ordered Ba0.5Sr0.25Ca0.25 (space group F-43m), (1 1 0) facet, 13.3 Å film by r2SCAN meta-GGA (remark: doubtful) => density of electronic states g(E) within roughly 0.2 eV on either side of the Fermi level 1.433 states/eV per atom
SiO2 (space group Cc) by r2SCAN meta-GGA => elastic constant C11 62.9 GPa, elastic constant C12 8.2 GPa, elastic constant C13 17.8 GPa, elastic constant C22 65.0 GPa, elastic constant C23 -15.4 GPa, elastic constant C33 65.8 GPa
beta-BaZrF6, F vacancy, site 16o at 0.19 0.13 0.75, in the growth that favours it most by r²SCAN with HSE06 band edges => ΔE_f(q = +1) with the Fermi energy at the VBM -6.28 eV, ΔE_f(q = 0) with the Fermi energy at the VBM 1.42 eV, ΔE_f(q = -1) with the Fermi energy at the VBM 9.79 eV
AgZnFeF6 (space group P-31c), at 300 K by r²SCAN+U => frequency ω at which the normalized cumulative κ_L reaches 50% 43 cm⁻¹, frequency ω at which the normalized cumulative κ_L reaches 90% 201 cm⁻¹
ScCrO2Br2 (space group Pmm2) by r²SCAN+U+rVV10 => total magnetic moment per atom 0.5 μ_B/atom
Y7Au2S2 (space group Imm2) by r2SCAN meta-GGA => rigidity modulus 34.4 GPa, E-modulus 88.1 GPa, Poisson ratio (ν) 0.28, density 6.46 g/cm3, modulus of hydrostatic compression 66.3 GPa, A^U 0.32
Hf2RhZn (space group P4/mmm) by r2SCAN meta-GGA => EFG V_zz (Zn) -1.29 ×10²¹ V/m², EFG asymmetry (Zn) 0.00, modulus of the zinc nuclear quadrupole coupling e²Qq/h 3.80 MHz, highest Zn NQR frequency 1.14 MHz
B-Nb2O5, O-site F, site 8f at 0.11 0.45 0.97 by r²SCAN with HSE06 band edges (remark: further charges may be stable) => (+1/0) donor level above the valence band 3.61 eV
4Hb-TaS2 (space group P63/mmc), +0.5% biaxial strain in the (0001) plane by rVV10 (remark: without LO-TO splitting) => highest optical phonon frequency at Γ 376 cm⁻¹; vs measured: unstrained TaS2 (2H, P63/mmc): highest zone-centre phonon 404 cm⁻¹ (single crystal, 300 K, Raman spectroscopy)
HfWSe2Te2 (space group P-6m2) by r²SCAN+rVV10 => bulk modulus K 35 GPa
LaAuGa2 (space group R-3m), -1.5% biaxial strain in the (0001) plane by MS-PBEl => density of electronic states g(E) within roughly 0.2 eV on either side of the Fermi level 0.472 states/eV per atom, ⟨v_F⟩ 5.731 10⁵ m/s, strain energy 4.692 meV atom⁻¹, avg. in-plane stress (+ = tension) -2.718 GPa
RhNi2Sn (space group P4/mmm) by PET-OMat-S (machine-learned potential) => C44 89.84 GPa, Hill-averaged Poisson ratio 0.326, longitudinal wave speed c_L in a polycrystal 5.103 km s⁻¹, aggregate shear-wave velocity V_S 2.592 km s⁻¹, elastic Debye temperature θ_D 359.9 K
SrCu2Au3 (space group P6/mmm) by r2SCAN meta-GGA => rigidity modulus 31.0 GPa, E-modulus 84.3 GPa, Poisson ratio (ν) 0.36, density 11.7 g/cm3, modulus of hydrostatic compression 98.3 GPa, A^U 0.48
LaCeO2I2 (space group P4mm) by r²SCAN+rVV10 => formation energy -3.0 eV atom⁻¹
La2Ir2Ag (space group Immm) by r2SCAN meta-GGA => unscreened Drude plasma energy 3.70 eV, smallest eigenvalue of the unscreened plasma frequency tensor 3.43 eV, position of the lowest plasmon resonance 12.26 eV, solar-weighted absorptance of an optically thick sample 48 %, luminous transmittance T_lum for a 10 nm thin film 28 %, spectral width of the hyperbolic regime 0.00 eV
IrCo2Ni2 (space group P4/m), 1 + 1 superlattice by r2SCAN meta-GGA => calculated energy gap 0.0 eV
stannite Cu2BeSnS4, at 600 K by r2SCAN meta-GGA => a-axis lattice thermal conductivity 3.2 W/m·K, lattice contribution to the b-axis thermal conductivity 3.2 W/m·K, lattice thermal conductivity along [001] 3.1 W/m·K
Pt2SnSi2 (space group P63/mmc) by PBEsol + SOC => ħω_p,a 6.2 eV, plasma energy along the c axis 3.7 eV
PtV2S6 (space group C2/m) by r²SCAN+rVV10 => resistivity × MFP, worst axis 492 ×10⁻¹⁶ Ω m²
ScPtGa (space group P-62m) by DFT (PBEsol) => lowest Γ-point phonon frequency excluding acoustic modes (imaginary reported as negative) 90.03 cm⁻¹
CsNa2SbSe4 (space group I-42m), +0.8% uniaxial strain along [100] by HSE06 hybrid DFT => calculated direct band gap 2.730 eV, direction-averaged hole mass m_h (harmonic mean) 1.621 m0, strain energy 0.174 meV atom⁻¹, uniaxial stress (tension positive) 0.211 GPa
IrRu4Ag (space group P3m1) by optB86b-vdW => calculated energy gap 0.0 eV
C25H23NSe (space group C2) by HSE06+D3(BJ) => calculated direct band gap 2.651 eV
ZrAu (space group P4/mmm), Au-site Pt, 1 in 16 by HISS => density of electronic states g(E) within roughly 0.4 eV on either side of the Fermi level 0.817 states/eV per atom
MnCu2Ag (space group Fm-3m), double counting: fixed, bands: r2scan, kelvin: 600 by r²SCAN+DMFT at 600 K with a fixed double counting => percentage of magnetic-ion-derived states at the poorer edge of the DMFT gap E_g, reported as 0 if E_g is zero or set by a wide band 0.00 %, average long-lived magnetic moment of the Mn atoms from DMFT 3.62 Bohr magnetons
TaV2C2 (space group R-3m) by DFT-LDA => density of electronic states g(E) within roughly 0.2 eV on either side of the Fermi level 0.544 states/eV per atom
Y3BiO7 (space group P-1), O-site N, site 2i at 0.3 0.07 0.51 by HSE06 hybrid DFT (remark: further charges may be stable) => acceptor ionization energy (0/-1) 2.16 eV, (0/-1) acceptor level below the conduction band 0.89 eV
VW2N3 (space group P-62c) by vdW-DF-cx (remark: doubtful: it includes the strain energy of another functional's geometry) => mixing energy relative to WN and VN in the P-6m2 structure -78.35 meV atom⁻¹
Sr6ZrO8 (space group Fm-3m), O vacancy, site 24e at 0.21 0 0 by DD-RSH-CAM (remark: further charges may be stable) => (+2/+1) double donor level above the valence band 3.91 eV, (+2/+1) double donor level below the conduction band 3.01 eV, (+1/0) donor level above the valence band 5.31 eV, donor ionization energy (+1/0) 1.61 eV
6H hexagonal perovskite Ba3SrTa2O9 by HSE06 hybrid DFT => calculated largest gap near E_F 5.359 eV, calculated E_gap (HOMO-LUMO) 5.359 eV
RbPb2MoF8 (space group P2/m) by r²SCAN+U => energy above hull (E_hull) 46 meV atom⁻¹, density 6.14 g/cm3, formation energy per atom including spin-orbit coupling -2.634 eV atom⁻¹
LiMgPd2Al2 (space group P-3m1) by r2SCAN meta-GGA => average Bader charge of Li 0.83 e, average Bader charge of Mg 1.57 e, average Bader charge of Pd -2.50 e, average Bader charge of Al 1.29 e